Calculated properties

hexagonal silver nickelate (#194) was studied in r²SCAN+U, where its L* value equals 52, its colour parameter a* equals 8, its b* coordinate in CIELAB colour space equals 8 and its CIELAB chroma C* equals 11.
In experiments on CuV2O6 (P-1), the ordered moment is 0.72 μB (triclinic, for Cu, 0 K, powder neutron diffraction with NMR extrapolation). CuV2O6 (copper metavanadate) (#2) was studied in HSE06, where its highest Cu on-site moment magnitude within atom-centered spheres equals 0.75 μ_B.
Within r2SCAN, NiCuZn2 (Fm-3m) is found to have a shortest Cu–Zn bond length of 2.50 Å and a shortest Ni–Zn bond length of 2.50 Å.
Within r²SCAN50, In4SeS3 (#8) is found to have a computed band-gap energy of 3.69 eV.
Within HSE06, the (100) surface of Mg2V3O8 (C2/m) (ending in Mg over 2 O, from the bulk band edges) is found to have a conduction band minimum below the vacuum level of 3.00 eV.
PaO2Br (#63) was studied in HSE06, where its computed minimum vertical gap between the valence and conduction bands equals 3.89 eV, its bandgap calculated with spin–orbit coupling (SOC) equals 3.48 eV and its computed smallest direct gap including spin–orbit coupling (SOC) equals 3.59 eV.
PtCoCu6 (P4/mmm) (+2.4% biaxial strain in the (001) plane) was studied in EAM (force field), where its V/N equals 11.8 Å³ per atom.
Within r²SCAN+rVV10 with HSE06 band edges, rhombohedral aluminum fluoride (10-11) deposited on rhombohedral zinc hexafluorostannate (01-12) is found to have a valence band offset ΔE_v (positive if lower in ZnSnF6) of -0.519 eV and a conduction band offset ΔE_c (positive if lower in ZnSnF6) of 3.90 eV.